Simulation summary

Compound, Space group, System, Theory, Remark, Result, observed
BaNb2As2, I4/mmm, -, DFT (r2SCAN), -, formation energy relative to the convex hull 21 meV/atom; cohesion energy 5.03 eV per atom; DOS(E_F) 0.44 per eV per atom; Sommerfeld parameter γ from the bare DOS at E_F 5.15 mJ/(mol K²); mass per unit volume 6.64 g/cc, -
Sn4Ni3, "C2/m, #12", -, "r2SCAN, harmonic, at constant volume", -, lattice specific heat at 298 K in the harmonic approximation (r2SCAN) 167.3 J/(mol K), heat capacity = 177 J/(mol K) (298 K)
IrNb, -, "film with its surfaces parallel to the (101) planes, about 9 Å thick, with Ta for the outermost Nb", PBEsol+DMFT, -, electronic specific-heat coefficient γ 3.776 mJ/(mol K²), -
Pt3IrGe4, "Pm, #6", -, DFT (r2SCAN), -, formation energy relative to the convex hull 2 meV/atom; cohesion energy 5.42 eV per atom; DOS(E_F) 0.27 per eV per atom; Sommerfeld parameter γ from the bare DOS at E_F 5.04 mJ/(mol K²); mass per unit volume 13.76 g/cc; formation energy with SOC -0.431 eV per atom, -
In3AgSb2Te2, "P-4m2, #115", -, "r2SCAN+rVV10, harmonic, at constant volume", -, lattice specific heat at 298 K in the harmonic approximation (r2SCAN) 193.6 J/(mol K), -
NbTi4C3N2, "R-3m, #166", -, DFT (r2SCAN), -, formation energy relative to the convex hull 10 meV/atom; cohesion energy 7.08 eV per atom; DOS(E_F) 0.29 per eV per atom; Sommerfeld parameter γ from the bare DOS at E_F 6.8 mJ/(mol K²); mass per unit volume 5.72 g/cc, -
"a-HfSiON (36.5 at.% Hf, 1.9 at.% Si, 30.8 at.% O and 30.8 at.% N)", -, -, r2SCAN+rVV10, a learned potential made the glass, vibrational contribution to the entropy at room temperature 2.45 k_B per atom; ZPE 69.5 meV/atom, -
MnPdAs2, Pmn21, -, DFT (r2SCAN), -, formation energy relative to the convex hull 54 meV/atom; cohesion energy 3.63 eV per atom; DOS(E_F) 0.44 per eV per atom; Sommerfeld parameter γ from the bare DOS at E_F 4.20 mJ/(mol K²); mass per unit volume 7.46 g/cc, -
Sn3SbSe6, "P21/m, #11", -, r2SCAN+rVV10, -, formation energy relative to the convex hull 41 meV/atom; cohesion energy 3.31 eV per atom; DOS(E_F) 0.26 per eV per atom; Sommerfeld parameter γ from the bare DOS at E_F 6.2 mJ/(mol K²); mass per unit volume 5.83 g/cc; formation energy with SOC -0.366 eV per atom, -
CaAgP, Pnma, -, DFT (r2SCAN), -, entropy of lattice vibrations at 50 K 12.6 J/(mol K); entropy of lattice vibrations at 100 K 36.9 J/(mol K); entropy of lattice vibrations at 200 K 76.8 J/(mol K); entropy of lattice vibrations at 298 K 104.1 J/(mol K); entropy of lattice vibrations at 600 K 154.5 J/(mol K); entropy of lattice vibrations at 1000 K 192.3 J/(mol K), -
AgAl (Ag → Cu substitution at 3 of 10 Ag sites), -, -, DFT (r2SCAN), it fails the test of stability, relative volume of formation -0.383 %; enthalpy of formation from the elements -0.00958 eV/atom; signed distance to the convex hull of competing phases (negative if stable) 0.079 eV/atom, -
InCu2Zr2, "P42/mnm, #136", -, DFT (r2SCAN), -, heat capacity at constant volume (50 K) 38.0 J/(mol K); heat capacity at constant volume (100 K) 85.5 J/(mol K); heat capacity at constant volume (200 K) 112.5 J/(mol K); heat capacity at constant volume (298 K) 119.0 J/(mol K); heat capacity at constant volume (600 K) 123.5 J/(mol K); heat capacity at constant volume (1000 K) 124.0 J/(mol K), -
rock-salt SnSe, "Fm-3m, #225", -, DFT-PBEsol, -, direction-averaged CLTE at room temperature 20.22 ×10⁻⁶ K⁻¹; Grüneisen parameter at room temperature 2.322; C_p(300 K) 51.06 J/(mol K); S at 298.15 K 93.80 J/(mol K), "SnSe (Pnma): heat capacity = 51.76 J/(mol K) (298.15 K, differential scanning calorimetry), standard entropy = 86.2 J/(mol K) (298 K)"
Pt5Rh4Co, "Pmmm, #47", -, DFT (r2SCAN), -, formation energy relative to the convex hull 27 meV/atom; cohesion energy 5.53 eV per atom; DOS(E_F) 1.38 per eV per atom; Sommerfeld parameter γ from the bare DOS at E_F 32.5 mJ/(mol K²); mass per unit volume 16.73 g/cc; formation energy with SOC -0.046 eV per atom, -
PdNb, "P4/mmm, #123", -, PET-OMAD-S (machine-learned potential), -, lowest optical phonon frequency at Γ (imaginary shown as negative) 142.7 cm^-1; direction-averaged CLTE at room temperature 13.76 ×10⁻⁶ K⁻¹; in-plane (⊥ c) coefficient of linear thermal expansion at room temperature 7.986 ×10⁻⁶ K⁻¹; α_c at room temperature 25.30 ×10⁻⁶ K⁻¹; Grüneisen parameter at room temperature 3.015; C_p(300 K) 49.44 J/(mol K), -
PdNi3TiHf2As4, "Pm, #6", -, DFT (r2SCAN), -, formation energy relative to the convex hull 24 meV/atom; cohesion energy 5.05 eV per atom; DOS(E_F) 0.13 per eV per atom; Sommerfeld parameter γ from the bare DOS at E_F 3.4 mJ/(mol K²); mass per unit volume 9.43 g/cc; formation energy with SOC -0.776 eV per atom, -
Ir4Co, "I4/m, #87", -, DFT (r2SCAN), -, formation energy relative to the convex hull 6 meV/atom; cohesion energy 6.64 eV per atom; DOS(E_F) 0.77 per eV per atom; Sommerfeld parameter γ from the bare DOS at E_F 9.10 mJ/(mol K²); mass per unit volume 20.15 g/cc; formation energy with SOC 0.000 eV per atom, -
VZr8, "I4/mmm, #139", +3% biaxial strain in the (001) plane, PBEsol+DMFT, -, electronic specific-heat coefficient γ 48.060 mJ/(mol K²), -
AuAg2In, P4/mmm, -, DFT-PBEsol, -, lowest optical phonon frequency at Γ (imaginary shown as negative) 76.76 cm^-1; direction-averaged CLTE at room temperature 19.69 ×10⁻⁶ K⁻¹; Grüneisen parameter at room temperature 2.953; C_p(300 K) 103.80 J/(mol K); S at 298.15 K 186.28 J/(mol K), -
In7Mg12Ca2, "P-3, #147", -, DFT (r2SCAN), -, formation energy relative to the convex hull 14 meV/atom; cohesion energy 2.19 eV per atom; DOS(E_F) 0.34 per eV per atom; Sommerfeld parameter γ from the bare DOS at E_F 16.8 mJ/(mol K²); mass per unit volume 3.87 g/cc, -
U3Si, "I4/mmm, #139", element: U, "r2SCAN, harmonic, at constant volume", -, lattice specific heat at 298 K in the harmonic approximation (r2SCAN) 94.8 J/(mol K), "U3Si (I4/mcm): heat capacity = 107.9 J/(mol K) (298.15 K, calorimetry)"
TiNbVIn, P4/mmm, "double counting: fixed, bands: r2scan, kelvin: 600", r2SCAN+DMFT at 600 K with a fixed double counting, -, "DMFT magnetic-ion character of the band-edge states (lesser of the two edge values, 0 if there is no gap or a broad band defines it) 0.00 %; electronic heat capacity coefficient by DMFT 11.2 mJ/(mol K²)", -
Ti5Ru6As, Immm, -, DFT (r2SCAN), -, formation energy relative to the convex hull 17 meV/atom; cohesion energy 6.09 eV per atom; DOS(E_F) 0.24 per eV per atom; Sommerfeld parameter γ from the bare DOS at E_F 6.7 mJ/(mol K²); mass per unit volume 8.97 g/cc, -
AlGa5La2, "Amm2, #38", -, DFT (r2SCAN), -, formation energy relative to the convex hull 45 meV/atom; cohesion energy 3.84 eV per atom; DOS(E_F) 0.30 per eV per atom; Sommerfeld parameter γ from the bare DOS at E_F 5.68 mJ/(mol K²); mass per unit volume 6.24 g/cc, -